Crystal & Space group & Case & Functional & Remark & E_f [eV/atom] & experiment \\
\hline
La5Np2S12 & C2/m, No. 12 & - & r²SCAN+rVV10 & - & -2.18 & - \\
TaIr & Pm-3m, No. 221 & - & DFT-LDA & - & -0.23 & - \\
CaNiGa4 & Pmma, No. 51 & - & PET-OMat-S (machine-learned potential) & - & -0.40 & - \\
Cr0.5Nb0.5Si2 & P6222, No. 180 & randomly substituted solid solution & r2SCAN meta-GGA & - & -0.32 & - \\
LaBi5O9 & Cm & - & r2SCAN meta-GGA & - & -1.64 & - \\
Ti5Ge3 & P63/mcm, No. 193 & - & OFR2 & - & -0.73 & formation enthalpy = -558.4 kJ/mol (powder, 298 K, Knudsen effusion mass spectrometry) \\
MgCuAgSnTe4 & P2, No. 3 & periodic 2/2 multilayer & DFT-LDA & doubtful: it includes the strain energy of another functional's geometry & -0.16 & - \\
Mg2PdZn2 & C2/c, No. 15 & - & r2SCAN meta-GGA & - & -0.34 & - \\
Ca2Pt3Al4Ge & P-4m2, No. 115 & - & r2SCAN meta-GGA & - & -0.92 & - \\
Ti2BiAs & R-3m & - & r2SCAN meta-GGA & - & -0.59 & - \\
La2AgAu3In4 & P-4m2, No. 115 & - & r2SCAN meta-GGA & - & -0.62 & - \\
tetragonal calcium disilicide & - & - & optB86b-vdW & doubtful: it includes the strain energy of another functional's geometry & -0.41 & CaSi2 (R-3m): formation enthalpy = -151.04 kJ/mol \\